Computed values

[HSE06] MgScGaO₄ in Imma, N on the O site, lattice site 8i, frac. coords [0.24, 0.25, 0.0]: (+/0) CTL above the VBM = 1.31 eV, donor ionization energy (+/0) = 3.47 eV, acceptor ionization energy (0/-) = 2.27 eV, (0/-) CTL below the CBM = 2.51 eV
[r2SCAN] CuPtCo₂O₄ in P2/c, periodic 2/2 multilayer: average distance between Pt and its 2 nearest neighbours = 1.975 Å, average distance between Cu and its 2 nearest neighbours = 1.923 Å
[r2SCAN] ordered SrNi₂Ge₀.₅Si₀.₅ in P3̄m1, neutral Ni vacancy (next to 3 Ni and 3 Si), 32 atoms per supercell: electronic DOS in a window of about ±0.4 eV centered on the Fermi energy = 0.565 states/eV per atom
[r2SCAN] Rb₂GeF₂Cl₄ in I4/mmm: ρ = 3.077 g/cc, mean distance to the closest neighbouring atom = 2.384 Å, lattice parameter along the a axis = 6.945 Å, cell parameter along the c axis = 9.473 Å, Rb-site bond length averaged over the 12 nearest neighbours = 3.450 Å
[r2SCAN] Pd₆AuAl₂ in Fmmm: density of states at the Fermi energy including spin-orbit interaction = 0.36 per eV per atom
[vdW-DF-cx] TiSe₂ (titanium(IV) selenide) in I4₁/amd: atomic volume = 21 Å3/atom; vs measured: TiSe2 (P-3m1): volume 21.80 Å³/atom (diffraction)
[r2SCAN] ScAu₂Zn₂Ga₂ in R3̄m: G = 30.8 GPa, E = 84.1 GPa, Poisson ratio = 0.37, ρ = 9.71 g/cc, hydrostatic bulk modulus = 103 GPa, A^U = 1.9
[DD-RSH-CAM] Ge(SeO₃)₂ in P2₁/c, O interstitial: (+/0) CTL above the VBM = 1.08 eV, donor ionization energy (+/0) = 6.73 eV, (0/2-) CTL above the VBM = 5.53 eV, (0/2-) CTL below the CBM = 2.28 eV
[r2SCAN+rVV10] Ca₂SnTe₃ in Immm: u_rms(Te) along a at 298 K = 0.101 Å, square root of the b-axis mean-square displacement of Te at 298 K = 0.110 Å, rms displacement of Te along c at 298 K = 0.102 Å
[r2SCAN with hybrid band edges] amorphous BaO on SiGe3 (remark: a learned potential made the glass; this method failed its lab check): conduction band step from SiGe₃ to BaO = 1.298 eV, valence band step from BaO to SiGe₃ = 1.581 eV
[r2SCAN with spin–orbit coupling] SrCaZnN₂ in I4mm, mobile holes (h⁺) (remark: The undoped crystal's own electrons and holes change the coefficient by 10 μV/K or more up to 10¹⁸ per cm³ at 900 K, and the second set's often at heavier doping and lower temperature too. Those values hang on the gap, and on giving electrons and holes the same relaxation time. r2SCAN usually makes a gap too narrow. HSE06 gives these bands a gap of 1.68 eV): Seebeck coefficient at 900 K and a carrier concentration of 1e+18 cm⁻³ = 580 uV/K, Seebeck coefficient at 900 K and a carrier concentration of 1e+19 cm⁻³ = 543 uV/K, Seebeck coefficient at 900 K and a carrier concentration of 1e+20 cm⁻³ = 347 uV/K, Seebeck coefficient at 900 K and a carrier concentration of 1e+21 cm⁻³ = 156 uV/K
[r2SCAN] ScIrAl2 in Cmcm: 3d orbital population per Sc atom (occupied states) = 1.7, scandium 3d band centre (filled states only, Fermi level at zero) = -2.22 eV, 5d orbital population per Ir atom (occupied states) = 8.2, iridium 5d band centre (filled states only, Fermi level at zero) = -3.10 eV, 3p orbital population per Al atom (occupied states) = 2.3, aluminum 3p band centre (filled states only, Fermi level at zero) = -3.31 eV
[r2SCAN] Y₂Rh₂Zn in Immm: atomic volume = 20 Å3/atom
[r2SCAN+rVV10] ordered W₀.₅Mo₀.₅Te₁.₅Se₀.₅ in P6̄m2: energy above hull (E_hull) = 51 meV per atom, E_coh per atom = 4.39 eV atom⁻¹, ρ = 8.44 g/cc, formation energy per atom including spin-orbit coupling = -0.266 eV atom⁻¹
[r2SCAN] WMoSn in I4/mmm: computed band gap with SOC = 0.00 eV
[r2SCAN] Ti4MoRh3 in I4/mmm: avg. Bader vol. (Ti) = 9.6 Å3, avg. Bader vol. (Mo) = 19.3 Å3, avg. Bader vol. (Rh) = 20.3 Å3